DFT results

formula, space group, case, method, remark, result, experiment
cassiterite (stannic oxide), -, -, PET-OMAD-S (machine-learned potential), -, bulk modulus 182 GPa, bulk modulus = 212.3 GPa (adiabatic)
ZnThTeO6, P312, -, r2SCAN with spin-orbit coupling, -, band gap with spin-orbit coupling in r2SCAN 3.46 eV, -
half-Heusler TiCoSb, F-43m, -, GLLB-SC, -, hole mass (harmonic mean over directions) 0.719 m_e, "hole mass = 1.9 m_e (half-Heusler C1b, single crystal, heavy holes, ARPES)"
Tl2AlInSe4, I-42m, -, PET-OMAD-S (machine-learned potential), -, elastic Debye temperature 159.7 K, -
Ba3In2O5Cl2, I4/mmm, -, r2SCAN+rVV10, -, calculated band gap 2.2 eV, -
NiIr4, I4/mmm, -, r²SCAN, -, volume 13 Å³ per atom, -
ScInN2, P4/mmm, -, LDA, doubtful, mean electron mass 0.31 electron masses, -
A15 Mo3Sn, Pm-3n, -, r²SCAN, -, volume 17 Å³ per atom, -
TmMn4Ge2, P42/mnm, -, r²SCAN, -, energy above competing phases -40 meV/atom; states at Fermi level 0.49 per eV per atom, -
Cs2CaSiO4, Pca21, -, r²SCAN, -, net moment 0.0 μB per atom, -
Li10Sc3TeBr17, I-4c2, -, r²SCAN, -, calculated band gap 2.6 eV, -
"GaInP2 on Ga3InAs4 at +0% strain, cation first", -, -, LDA, positive if it keeps its carrier in the second material, valence band offset 0.208 eV; conduction band offset 0.525 eV, -
SrSc2Se4, Cmcm, -, HSE06, -, calculated band gap 1.4 eV, -
Th3Zr2Pt5Sn5, C2, -, r²SCAN, -, volume 24 Å³ per atom, -
γ-molybdenum monocarbide, P-6m2, uniaxial strain ε = -0.75% along [11-20], GGA-PBEsol, -, electron-phonon coupling constant λ 0.173; electrons' mean free path at 300 K 23.55 nm, unstrained MoC (phase not stated): electron–phonon coupling constant = 0.67
GaAlN2, P3m1, "under biaxial strain of +3% in the (0001) plane, other dimensions fixed", GW (G0W0 from PBE), -, calculated band gap 3.8 eV, -